DFT results

compound & symmetry & system & lab value & method & remark & result \\
\hline
Nb$_{2}$S$_{8}$SnZr & P3m1 & - & - & rVV10 & - & near-Fermi-level density of states (DOS, window half-width ≈ 0.4 eV) 0.376 states/eV per atom \\
Al$_{6}$CaPt$_{4}$ & P-6m2 & - & - & r2SCAN & - & average Bader charge of Ca 1.44 e; average Bader charge of Pt -3.24 e; average Bader charge of Al 1.92 e \\
Ga2AlB3N2P4 & Cm & - & - & HSE06 & - & lowest Γ-point phonon frequency excluding acoustic modes (imaginary reported as negative) 97.43 cm-1 \\
Ag$_{2}$F$_{6}$Fe & P4$_{2}$/mnm & - & - & r2SCAN+U & - & 4d-projected local density of states at the Fermi level per eV per silver atom 1.24; 3d-projected local density of states at the Fermi level per eV per iron atom 0.071; 2p-projected local density of states at the Fermi level per eV per fluorine atom 0.19 \\
Ce$_{3}$Li$_{4}$Se$_{8}$Zr & R-3m & - & - & HSE06 & - & theoretical band gap 0.18 eV \\
Co$_{2}$FePd$_{6}$ & C2/m & - & - & r2SCAN & - & unscreened plasma frequency 5.09 eV; RMS Fermi velocity 4.71 ×10⁵ m/s; resistivity–mean free path product (ρλ) 12.3 ×10⁻¹⁶ Ω m²; plasma frequency along the direction where it is lowest 4.98 eV; Drude plasma energy (maximum over directions) 5.17 eV; ρ$_{0λ}$ along the best axis 11.4 ×10⁻¹⁶ Ω m² \\
Al$_{2}$Ba$_{3}$ & Cmmm & - & - & r2SCAN & - & unscreened plasma frequency 2.23 eV; RMS Fermi velocity 3.26 ×10⁵ m/s; resistivity–mean free path product (ρλ) 35.2 ×10⁻¹⁶ Ω m²; plasma frequency along the direction where it is lowest 1.87 eV; Drude plasma energy (maximum over directions) 2.63 eV; ρ$_{0λ}$ along the best axis 24.4 ×10⁻¹⁶ Ω m² \\
C$_{9}$H$_{10}$EuNO$_{12}$ & P-1 & - & - & r2SCAN+rVV10 & - & stiffness matrix element C$_{24}$ 5.2 GPa; stiffness matrix element C$_{25}$ -2.9 GPa; stiffness matrix element C$_{26}$ 0.0 GPa; stiffness matrix element C$_{34}$ 2.8 GPa; stiffness matrix element C$_{35}$ 1.6 GPa; stiffness matrix element C$_{36}$ 5.6 GPa \\
Zn3BeSe4 & I-42m & Se vacancy, in the growth that favours it most & - & r2SCAN with HSE06 band edges & - & formation energy ΔE$_{f}$ with the Fermi level at the center of the bandgap 2.02 eV \\
AgIn & Pmma & - & - & PBEsol & - & electron-phonon coupling strength λ 0.475; electron mean free path (EMFP) at room temperature 10.44 nm \\
GaIn$_{3}$O$_{6}$ & R-3 & gallium self-interstitial & - & r2SCAN with HSE06 band edges & further charges may be stable & (+2/+3) defect level above the top of the valence band 2.79 eV; (+2/+3) defect level below the bottom of the conduction band 0.21 eV; (+1/+2) defect level above the top of the valence band 2.90 eV; (+1/+2) defect level below the bottom of the conduction band 0.09 eV; (0/+1) defect level above the top of the valence band 2.97 eV; (0/+1) defect level below the bottom of the conduction band 0.02 eV \\
HoK$_{2}$O$_{8}$PW & Ibca & - & - & r2SCAN & - & hole effective mass along a 2.0 m₀; b-axis hole mass m$_{h}$,b 4.5 m₀ \\
Ho$_{2}$CuS$_{2}$O$_{14}$Te$_{2}$ & P$\bar{1}$, no. 2 & (011) slab, top layer a half layer of O, then a half layer of S$_{2}$O$_{2}$, O, a half layer of O and Ho & - & r2SCAN & - & out-of-plane displacement of outer oxygen atoms (positive away from the slab centre) -0.07 Å \\
Y4Zr3O12 & P-1 & - & - & PBEsol ΔSCF, scaled to measurement & - & estimated lowest 4f→5d absorption energy of Ce³⁺ 2.90 eV \\
langbeinite-type Be$_{3}$F$_{12}$K$_{2}$Mg$_{2}$ & - & - & - & r2SCAN & - & magnetic moment 0.00 μB/atom \\
Co$_{2}$RhS$_{4}$ & Imma & - & - & r2SCAN & - & E_above_hull 6 meV atom⁻¹; cohesion energy 4.39 eV atom⁻¹; ρ 5.16 g/cm^3 \\
tetragonal AgAlSe$_{2}$ (103)/tetragonal AgGaS$_{2}$ (103), fit 2 & - & - & - & HSE06 & not checked against measurements & barrier height for holes going from AgAlSe$_{2}$ to AgGaS$_{2}$ 0.23 eV; barrier height for electrons going from AgGaS$_{2}$ to AgAlSe$_{2}$ 0.26 eV \\
FeRhS$_{4}$ (010) & P2$_{1}$/c & film 11.0 angstroms in thickness & - & v2-sregTM & - & near-Fermi-level density of states (DOS, window half-width ≈ 0.2 eV) 0.198 states/eV per atom; spin polarisation in the vicinity of the Fermi level -14.66 %; largest single-site spin moment (m$_{max}$) 0.846 μ_B \\
BaLaPd$_{2}$Sb$_{2}$ & P-3m1 & - & - & r2SCAN+rVV10 & - & D(E$_{F}$) 0.27 per eV per atom \\
O$_{6}$RuVY & Pna2$_{1}$ & - & - & r2SCAN & - & magnetic moment 0.00 μB/atom \\
body-centered tetragonal NbO$_{2}$ & I4$_{1}$/a & - & electronic permittivity 7.4 (low-temperature tetragonal, along c, 298 K, IR reflectance oscillator fit) & r2SCAN & - & ion-clamped dielectric constant 9.74; ionic contribution to the dielectric constant 21.2; optical refractive index 3.12; Δn 0.036; R (below E$_{g}$) 0.265; electronic polarizability α$_{e}$ 6.27 Å³ per formula unit \\
NpTe & Pm-3m & - & - & r2SCAN+rVV10 & - & magnetic moment 2.46 μB/atom \\
Sb$_{2}$Tb & Cmce & - & - & r2SCAN+rVV10 & - & 5d-projected local density of states at the Fermi level per eV per terbium atom 0.15; 5s-projected local density of states at the Fermi level per eV per antimony atom 0.023; 5p-projected local density of states at the Fermi level per eV per antimony atom 0.26 \\
BiCdInTe & R3m & fixed CdInSbTe cell & - & PBEsol0 & - & theoretical band gap 0.64 eV \\